We ran DFT (r2SCAN) on orthorhombic Y$_{2}$Ni$_{3}$Ga$_{5}$ (#72) and found that its orbital-resolved DOS at E$_{F}$ for Y 4d (eV⁻¹ per Y atom) is 0.56, its orbital-resolved DOS at E$_{F}$ for Ni 3d (eV⁻¹ per Ni atom) is 0.50, its orbital-resolved DOS at E$_{F}$ for Ga 4s (eV⁻¹ per Ga atom) is 0.028 and its orbital-resolved DOS at E$_{F}$ for Ga 4p (eV⁻¹ per Ga atom) is 0.29.
When Ta4Nb4Ru (I4/mmm) is calculated with DFT (r2SCAN), the absorptive part of the interband relative permittivity at 0.5 eV is 112, the absorptive part of the interband relative permittivity at 0.75 eV is 48, the absorptive part of the interband relative permittivity at 1 eV is 31, the absorptive part of the interband relative permittivity at 1.25 eV is 28, the absorptive part of the interband relative permittivity at 1.5 eV is 25 and the absorptive part of the interband relative permittivity at 2 eV is 26.
When monoclinic Ti$_{2}$W$_{2}$C$_{3}$ (#12) is calculated with DFT (r2SCAN) (remark: without LO-TO splitting), the highest Γ-point phonon frequency is 758 1/cm.
We ran DFT (r2SCAN) on Ho2Rh3Ga (P-3m1) and found that its mass per unit volume is 11.32 g cm⁻³, its energy above the lowest-energy combination of other phases is 59 meV per atom and its density of states at the Fermi level is 0.25 per eV per atom.
When orthorhombic GaSbO$_{4}$ (#65) is calculated with DFT (r2SCAN), the magnetic moment is 0.00 μB/atom.
When BaCuFeCmO5 (P4mm) is calculated with r2SCAN+U shifted to the HSE06 gap, the ordinary index n$_{o}$ at 589 nm (E ⊥ c) is 2.44 and the refractive index n in the crystallographic c direction at λ = 589 nm is 2.14.
When Mn2BiSb (Pmmn) is calculated with r2SCAN with spin-orbit coupling in second variation, the orbital magnetic moment of the most magnetic atom (r2SCAN) is 0.041 μB.
When rhombohedral GeBi$_{2}$S$_{2}$Te$_{2}$ (#160) is calculated with vdW-DF3-opt1, the minimum optical phonon frequency ω$_{min}$ at the Γ point (imaginary modes negative) is 33.40 1/cm.
We ran DD-RSH-CAM on a Zn vacancy (V$_{Zn}$) in monoclinic ZnTi(BO$_{3}$)$_{2}$ (#14) and found that its (2+/1+) level relative to the valence band maximum is 1.55 eV, its (2+/1+) level's depth below the conduction band minimum is 4.41 eV, its (1-/2-) level relative to the valence band maximum is 2.02 eV and its (1-/2-) level's depth below the conduction band minimum is 3.94 eV.
We ran DFT (r2SCAN) on rhombohedral HfTiMn$_{4}$ (#160) and found that its Hf-site μ$_{spin}$ magnitude (incl. SOC) is 0.37 μB, its Ti-site μ$_{spin}$ magnitude (incl. SOC) is 1.02 μB and its net spin magnetisation including spin-orbit coupling is 4.01 μB per formula unit.
We ran DFT (r2SCAN) on orthorhombic La$_{2}$AlSi$_{3}$ (#44) and found that its orbital-resolved DOS at E$_{F}$ for La 5d (eV⁻¹ per La atom) is 0.40, its orbital-resolved DOS at E$_{F}$ for La 4f (eV⁻¹ per La atom) is 0.11, its orbital-resolved DOS at E$_{F}$ for Al 3p (eV⁻¹ per Al atom) is 0.15 and its orbital-resolved DOS at E$_{F}$ for Si 3p (eV⁻¹ per Si atom) is 0.16.
We ran DFT (r2SCAN) on C14 Laves phase TiFe$_{2}$ (#194) and found that its logarithmic volume derivative of the magnetic moment is 1.18 and its bulk modulus is 145 GPa. Measurements on it find a bulk modulus of 193 GPa (powder, energy-dispersive XRD in diamond anvil cell).
When trigonal Te (#152) (+1% strain applied along the [0001] axis) is calculated with PBEsol+D3 (remark: doubtful: it relaxed to a cell whose proportions differ from the given one's by over 8%), the minimum optical phonon frequency ω$_{min}$ at the Γ point (imaginary modes negative) is 81.26 1/cm.
When monoclinic NaY$_{2}$OsO$_{6}$ (#14) is calculated with DFT (r2SCAN), the Os-site μ$_{spin}$ magnitude (incl. SOC) is 1.33 μB.
When trigonal FeGaRuO$_{6}$ (#163) is calculated with hybrid DFT (HSE06), the calculated E$_{g}$ (one spin channel) is 1.64 eV.
We ran DFT (r2SCAN) on Sc3Pd2Zn (P4/mmm) and found that its ratio of absorption cross-section to particle volume for a small sphere suspended in water at wavelengths of 400 to 700 nm is 28 μm²/μm³ and its ratio of absorption cross-section to particle volume for a small sphere suspended in water at wavelengths of 700 to 1350 nm is 6.8 μm²/μm³.